* amorphous Al-Y-Si-O (cation ratio Al:Y:Si = 54:24:22): r2SCAN+rVV10 (remark: a learned potential made the glass; this method failed its lab check; its conductivities tend to be low) AF thermal conductivity at 600 K 1.18 W m-1 K-1
* Na2LaPuO6 (#14): r2SCAN+U dNN(Pu–O) 1.99 angstrom, dNN(La–O) 2.36 angstrom, dNN(Na–O) 2.37 angstrom
* Zr4AlGe7 (#119): DFT (r2SCAN) PDOS(EF) of zirconium 4d orbitals per eV per atom of Zr 0.35, PDOS(EF) of aluminum 3p orbitals per eV per atom of Al 0.10, PDOS(EF) of germanium 4s orbitals per eV per atom of Ge 0.012, PDOS(EF) of germanium 4p orbitals per eV per atom of Ge 0.094
* Zr3Au4 (I4/mmm): DFT (r2SCAN) electron count per formula unit in the interstitial region 0.18
* Ta3Ir5 (Cmmm), neutral Ir vacancy (site 1 of 3), 32-atom cell, Ir-rich: vdW-DF-C09 (remark: doubtful: it includes the strain energy of another functional's geometry) E_f 3.0 eV
* LN-type ZnSnO3, Zn vacancy: r2SCAN with HSE06 band edges (remark: further charges may be stable) number of unpaired electrons in the +3 charge state 1, number of unpaired electrons in the +2 charge state 2, number of unpaired electrons in the -1 charge state 1, number of unpaired electrons in the -2 charge state 0.00
* Tl2MnSnCl6 (#148): r2SCAN+U+rVV10 Sn-site Vzz 2.57 ×10²¹ V/m², Sn-site field-gradient asymmetry parameter 0.06, Cl-site Vzz 7.90 ×10²¹ V/m², Cl-site field-gradient asymmetry parameter 0.05, Cl quadrupolar coupling magnitude 15.6 MHz, maximum chlorine nuclear quadrupole resonance (NQR) frequency 7.81 MHz
* LaGdCu2O4 (#164): DFT (r2SCAN) hole effective mass in the ab plane 8.3 m_e, c-axis hole effective mass 2.5 m_e
* Sc2ZnGe2 (P4/mbm): DFT (r2SCAN) CIELAB lightness 75, CIELAB red-green coordinate a* 0.00, colour coordinate b* -3, CIELAB chroma C* 3
* Ba2GaSe4 (#14): B3LYP theoretical minimum direct band gap 2.41 eV [measured: band gap 1.63 eV (UV/vis/NIR diffuse reflectance)]
* LaRhPdSn2 (#11): DFT (r2SCAN) N(EF) with SOC 0.57 per eV per atom
* LiNpRh2 (#123): DFT (r2SCAN) atomic volume 16 Å^3/atom
* CsCoZrSe3 (#11): r2SCAN+rVV10 mean energy of the filled selenium 4p states measured from the valence band edge -3.24 eV
* NiIr2 (#164): r2SCAN+SOC anisotropy constant K 2.93 MJ/m³, magnetocrystalline energy 0.72 meV per magnetic atom
* Pd2As (#36), mobile holes (h⁺): r2SCAN+SOC (remark: The undoped crystal's own electrons and holes change the coefficient by 10 μV/K or more up to 10²¹ per cm³ at 300 K, up to 10²¹ at 600 K and up to 10²¹ at 900 K, and the second set's often at heavier doping and lower temperature too. Those values, of which some even have their sign reversed, hang on the overlap, and on giving electrons and holes the same relaxation time. r2SCAN can close a real gap. HSE06 gives these bands no gap) S at carrier concentration 1e+18 cm⁻³ and T = 900 K 0 μV/K, S at carrier concentration 1e+19 cm⁻³ and T = 900 K 0 μV/K, S at carrier concentration 1e+20 cm⁻³ and T = 900 K 1 μV/K, S at carrier concentration 1e+21 cm⁻³ and T = 900 K 6 μV/K
* ferroelectric LiNbO3 (#161), Li-site Co: r2SCAN with HSE06 band edges (remark: further charges may be stable) transition level ε(+4/+3) measured from the VBM 0.96 eV, transition level ε(+4/+3) measured down from the CBM 4.07 eV, transition level ε(+3/+2) measured from the VBM 1.48 eV, transition level ε(+3/+2) measured down from the CBM 3.55 eV, transition level ε(+2/+1) measured from the VBM 2.71 eV, transition level ε(+2/+1) measured down from the CBM 2.32 eV